Calculated properties

Compound, Space group, System, Method, Remark, Result, measured
In2Mg3S6, "P3m1, no. 156", -, r2SCAN+rVV10, -, Pugh ratio (K/G) 4.43; speed of sound (longitudinal) 5.09 km s⁻¹; transverse sound velocity 2.12 km s⁻¹; mean acoustic wave velocity 2.40 km s⁻¹; T_Debye 251 K; κ_min 0.64 W m⁻¹ K⁻¹, -
Ta3Te4, "P63/m, no. 176", -, r2SCAN, -, minimum optical phonon frequency ω_min at the Γ point (imaginary modes negative) 46.79 cm⁻¹, -
PdNb2Ta2, "I4/mmm, no. 139", -, r2SCAN, -, density of electronic states at εF 0.79 per eV per atom, -
NpNa3Sb3Se8, "R-3m, no. 166", -, r2SCAN+rVV10, -, magnetic moment per atom 0.00 Bohr magnetons per atom, -
B2 MgAg, Pm-3m, -, r2SCAN, -, formation enthalpy -0.21 eV/atom, "formation enthalpy -36.9 kJ/mol (at 273 K, by solution calorimetry)"
ordered SnMoS0.5Se3.5, "P3m1, no. 156", -, r2SCAN+rVV10, -, density of electronic states g(E) within roughly 0.4 eV on either side of the Fermi level 0.221 states/eV per atom, -
Zr3As4, "I-43d, no. 220", -, SevenNet-l3i5 (machine-learned potential), -, arithmetic mean of the Voigt and Reuss shear moduli 41.13 GPa; modulus of elasticity (Hill average) 112.2 GPa; c11 198.8 GPa; c12 107.5 GPa; c44 38.35 GPa; Poisson's ratio νH in the Hill approximation 0.364, -
ScBiK2Te4, "P2/m, no. 10", -, r2SCAN+rVV10, -, vib. free energy (50 K) 18 meV per atom; vib. free energy (100 K) 11 meV per atom; vib. free energy (200 K) -19 meV per atom; vib. free energy (298 K) -60 meV per atom; vib. free energy (600 K) -230 meV per atom; vib. free energy (1000 K) -516 meV per atom, -
BiZn2Ca5, "I4/mcm, no. 140", -, r2SCAN, -, logarithmic derivative of the magnetic moment with respect to volume -0.73; incompressibility K 31.1 GPa, -
elpasolite SmNaCs2F6, -, -, r2SCAN, -, nearest-neighbour Sm–F distance 2.24 Å; nearest-neighbour Na–F distance 2.32 Å; nearest-neighbour Cs–F distance 3.23 Å, -
AlNiPdHf, "P63mc, no. 186", -, MACE-MPA-0 (machine-learned potential), -, minimum optical phonon frequency ω_min at the Γ point (imaginary modes negative) 74.48 cm⁻¹, -
MoLiO2, "P-1, no. 2", "temperature: 900, bands: hse06, carriers: holes, doping: 19", "AMSET without the carriers' screening of phonons (r2SCAN's bands fitted to HSE06's, with spin-orbit coupling)", -, "S (AMSET, p = 10¹⁹ cm⁻³, T = 900 K) 637 uV/K; peak thermoelectric power factor (PF) for holes calculated with AMSET at 900 K 6.1 μW/(cm K²); maximum p-type power factor along the best axis at 900 K from AMSET 17.5 μW/(cm K²); best-to-worst-axis S²σ ratio at 900 K from AMSET, at the hole concentration that maximises the best-axis S²σ 68.2; ZT_max (p-type, T = 900 K, κph assumed) 0.49", -
MnAgO4, "P21/c, no. 14", "H at an interstitial site (H_i), in equilibrium with the phases into which the crystal would decompose", r2SCAN with HSE06 band edges, further charges may be stable, ΔEf(q = +1) with the Fermi energy at the VBM -0.06 eV, -
Ac2S2Te, "P-3m1, no. 164", "(10-11) face, 11.1 Å film", HISS, doubtful: it includes the strain energy of another functional's geometry, γ_surf 0.94 J/m², -
Cs2HgS2, Pbam, -, r2SCAN+rVV10, -, electron effective mass 0.72 m_e, -
AlNb, "P21/m, no. 11", -, r2SCAN, -, "perceptual lightness L* 77; CIELAB a* (+ red, − green) 3; yellowness (b*) -1; CIELAB chroma 3", -
Rh2SrGe2, "I4/mmm, no. 139", -, HSE06, -, calculated band-gap energy 0.00 eV, -
RaCd2P2, P-3m1, -, r2SCAN+rVV10, doubtful: it includes the strain energy of another functional's geometry, formation enthalpy -0.67 eV/atom, -
TiSnTaSe6, P3m1, -, PET-OMat-S (machine-learned potential), doubtful: it includes the strain energy of another functional's geometry, formation enthalpy -0.70 eV/atom, -
SrCsCl3, "P4/mbm, no. 127", conduction-band electrons, r2SCAN+SOC, -, thermopower S with 1e+18 carriers/cm³ at 900 K -530 uV/K; thermopower S with 1e+19 carriers/cm³ at 900 K -334 uV/K; thermopower S with 1e+20 carriers/cm³ at 900 K -157 uV/K, -
CrAsS, "Pca21, no. 29", -, r2SCAN, -, incompressibility 100 GPa, -
Th2Se5, "Pbcn, no. 60", -, r2SCAN, -, density of states effective mass for electrons 2.4 m_e; NC (300 K) 9.5e+19 cm⁻³; energy separation to the next conduction band 0.00 eV; valence-band hole effective mass 0.21 m_e; mdh* 3.2 m_e; hole effective density of states (Nv) at 300 K 1.4e+20 cm⁻³, -
Sr3O6P, "Cmc21, no. 36", -, r2SCAN and HSE06, -, elastic modulus c44 38.3 GPa; elastic modulus c55 40.3 GPa; elastic modulus c66 15.6 GPa, -
ordered Hf0.5Zr0.5O2, "Pc, no. 7", "Y-Sr pair (YHf–SrHf), an ordered alloy", HSE06, -, metastable ε(1-/2-) − Ev 1.65 eV; metastable Ec − ε(1-/2-) 3.93 eV; metastable ε(2-/3-) − Ev 1.26 eV; metastable Ec − ε(2-/3-) 4.32 eV, -